formula & space group & system & measured & functional & remark & result \\
\hline
orthorhombic BaO7UW & Cmcm & - & - & r2SCAN+rVV10 & - & formation energy -2.99 eV atom⁻¹ \\
rhombohedral Fe2O6SrZr & R32 & - & - & PET-OMat-S (machine-learned potential) & without LO-TO splitting & highest Γ-point phonon frequency 699 cm-1 \\
tetragonal Al2BaSe4 & P4/nbm & - & - & r2SCAN+rVV10 & - & orientation-averaged dn/dp 25.95 10⁻³ per GPa; stress-optical constant C_max 18.15 per TPa; maximum acousto-optic figure of merit M2 for longitudinal waves 29.1 10⁻¹⁵ s³/kg; max. Brillouin FOM (n⁷p²/ρv) 590.2 10⁻⁹ m² s/kg \\
antifluorite rubidium telluride & - & - & - & PBE0 & - & theoretical direct band gap 3.648 eV \\
monoclinic Cd2IrNa3O6 & C2/m & - & - & r2SCAN meta-GGA & - & largest local moment 0.86 Bohr magnetons; magnetisation μ0M 0.00 T; min(E_non-FM) − EFM -6 meV per magnetic atom \\
orthorhombic Na2PtS2 & Cmc2_1 & - & - & r2SCAN+rVV10 & - & average volume per atom 19.6 A^3/atom \\
monoclinic niobium diantimonide & C2/m & - & volume 22.35 Å³/atom (diffraction) & r2SCAN+rVV10 & - & average volume per atom 22.6 A^3/atom \\
rhombohedral CaMnO2 & R-3m & double counting: following, kelvin: 600 & - & PBEsol+DMFT at 600 K, paramagnetic & - & paramagnetic DFT+DMFT gap 4.6 eV; maximum persistent local magnetic moment along one axis in the paramagnetic state (DMFT) 4.9 Bohr magnetons; largest equal-time local moment along one axis in DMFT 4.87 Bohr magnetons \\
BaVNiAs2 & P4/nmm & - & - & r2SCAN meta-GGA & - & largest local moment 1.57 Bohr magnetons; magnetisation μ0M 0.00 T; abs(P(EF)) 0.0 %; min(E_non-FM) − EFM -119 meV per magnetic atom \\
trigonal selenium disulfide & P-3m1 & - & - & HSE06 hybrid DFT & - & theoretical direct band gap 1.45 eV \\
triclinic MoNaO6V & P-1 & - & - & r2SCAN, of the electrons alone, at long wavelengths & - & refractive index n 1.975; Δn 0.362 \\
cubic rubidium zinc fluoride & - & - & RbZnF3 (P63/mmc): volume 14.50 Å³/atom (diffraction) & GGA-PBE & - & average volume per atom 14.6 A^3/atom \\
WMo & Cmmm & - & - & PET-OMAD-S (machine-learned potential) & - & average volume per atom 15.5 A^3/atom \\
rhombohedral Si5Sn & R32 & - & - & GGA-PBEsol & - & DOS within ~0.2 eV of EF 0.428 states/eV per atom; isotropically averaged Drude plasma energy 8.855 eV; in-plane Drude plasma frequency 7.842 eV; Drude ħω_p (c-axis component) 10.60 eV; ρ0λ averaged over transport directions 7.452 10⁻¹⁶ Ω m²; basal-plane resistivity scaling figure of merit (ρ0λ) 9.079 10⁻¹⁶ Ω m² \\
Rb4BrCl3 & Pm-3m & - & - & PET-OMAD-S (machine-learned potential) & - & bulk modulus K 15 GPa \\
trigonal AlInN2 & P3m1 & +1.6% biaxial strain in the (0001) plane, other dimensions held & Al0.5In0.5N (alloy, wurtzite, P63mc): optical gap 2.56 eV (film, sputtered on sapphire, degenerate n-type 10^20-10^21 cm-3, Burstein-Moss shifted) & GW (G₀W₀@PBE) & - & theoretical direct band gap 1.804 eV \\